Simulation summary

Task: estimate the rVV10 result for cubic LiAg$_{3}$ (space group Pm$\bar{3}$m).
Answer: cell volume per atom 17 A^3/atom

Q: What does DFT-r2SCAN give for orthorhombic La$_{2}$NiAu (space group Pmc2$_{1}$)?
A: The cell volume per atom is 25 A^3/atom.

As measured, CsClO4 (F-43m) has a volume of 21.01 Å³/atom (diffraction).
Q: What does DFT-r2SCAN give for CsClO4 (space group Pnma)?
A: The cell volume per atom is 19 A^3/atom.

Task: estimate the PET-OMat-S+D3(BJ) (machine-learned potential) result for rhombohedral H$_{6}$VO$_{3}$F$_{3}$ (space group R3m) (3 GPa).
Answer: cell volume per atom 9 A^3/atom

Q: What does DFT-HSE06 give for tetragonal HgGa$_{2}$SiP$_{4}$ (space group I$\bar{4}$2m)?
A: The cell volume per atom is 21 A^3/atom.

Q: What does DFT-r2SCAN give for BaPtTe (space group P-6m2)?
A: The cell volume per atom is 29 A^3/atom.

Task: estimate the DFT-r2SCAN result for rhombohedral Au$_{4}$Cd$_{10}$As (space group R3m).
Answer: cell volume per atom 21 A^3/atom

Q: What does DFT-PBEsol give for monoclinic Cd$_{4}$HgS$_{2}$Te$_{3}$ (space group Cm)?
A: The cell volume per atom is 30 A^3/atom.